Calculated properties

NiCuZn [No. 44]
functional: DFT-PBEsol
volume: 11.5 Å³/atom

RaSrAs2 [No. 187]
functional: r2SCAN+rVV10
energy of formation: -1.22 eV/atom

fluorite-type LuH2 [Fm-3m]
functional: PET-OMAD-S (machine-learned potential)
longitudinal speed of sound in a polycrystal: 5.010 km/s
transverse speed of sound in a polycrystal: 3.205 km/s
elastic Debye temperature: 482.9 K
measured: Debye temperature = 361 K

Al3Si [No. 194]
functional: DFT (LDA)
energy of formation: 0.10 eV/atom

rock-salt LiF
functional: DFT-PBE
remark: without LO-TO splitting
top optical phonon: 271 cm-1
measured: highest zone-centre phonon = 305.2 cm⁻¹

Os3IrB4 [No. 187]
functional: DFT-r2SCAN
energy above competing phases: 18 meV/atom
states at Fermi level: 0.24 per eV per atom

Rb2WMo2O10 [No. 19]
functional: DFT-r2SCAN
static permittivity: 16.4

RaHI [No. 129]
functional: r2SCAN+rVV10
net moment: 0.00 μB/atom

BaAgScTe3 [Cmcm]
functional: r2SCAN+rVV10
density: 6.15 g/cm³
energy above competing phases: 21 meV/atom
cohesive energy: 4.20 eV/atom

RbTlO [C2/m]
functional: r2SCAN+rVV10
volume: 24.8 Å³/atom

CaMgNi4 [F-43m]
functional: DFT-r2SCAN
width of the hyperbolic range of photon energy: 0.00 eV
chroma C*: 10
lightness L*: 83
redness a*: -2
yellowness b*: 10
least plasma energy over polarisations: 3.36 eV

YScInN3 [No. 156]
functional: B3LYP
calculated band gap: 2.70 eV

beta-Sn [No. 141], +2.4% (001) biaxial strain, out-of-plane dimension fixed
functional: DFT-r2SCAN
lowest optical phonon at the zone centre (negative if imaginary): 44.72 cm⁻¹

ZrOsH2 [No. 123], element: H
functional: PET-MAD, harmonic (on a structure that the potential relaxed and DFT didn't)
lowest optical phonon at Γ (negative if imaginary) by a learned potential: 116 cm⁻¹
highest phonon at Γ without the LO shift by a learned potential: 1102 cm⁻¹
lowest phonon among the waves that double the cell (negative if imaginary) by a learned potential: 56 cm⁻¹
most imaginary phonon (negative, or 0 if there is none) by a learned potential: 0 cm⁻¹
top of the phonon spectrum by a learned potential: 1338 cm⁻¹
mean phonon frequency by a learned potential: 458 cm⁻¹

LiWIr2 [No. 160]
functional: DFT-r2SCAN
volume: 14.5 Å³/atom

Na2Sr2Ti4VSi2O16(PO4) [No. 7]
functional: G0W0@r2SCAN
least direct gap by G0W0 from r2SCAN: 5.55 eV
excess of the least direct gap over the band gap by G0W0 from r2SCAN: 0.03 eV

CuGaSe2 [R-3m]
functional: DFT-r2SCAN
energy of formation: -0.30 eV/atom
measured: CuGaSe2 (I-42d): formation enthalpy = -316.6 kJ/mol

Gd3TlB4 [No. 187]
functional: DFT-r2SCAN
calculated band gap: 0.00 eV

SrNi2As2 [I4/mmm]
functional: DFT-PBEsol
volume: 17.2 Å³/atom

Ni2ZnP [No. 31], treated as non-magnetic
functional: DFT-r2SCAN
calculated band gap: 0.00 eV

TiW3 [No. 123]
functional: DFT (LDA)
density of states within about 0.2 eV of the Fermi level: 0.651 states/eV per atom
mean Fermi velocity: 6.322 10⁵ m/s

BaY3H5 [P4/nmm]
functional: DFT-HSE06
calculated band gap: 0.00 eV

Si [P42/mnm]
functional: DFT-r2SCAN
energy of formation: 0.14 eV/atom

NaVSb2 [No. 187]
functional: DFT-PBEsol
net moment: 0.00 μB/atom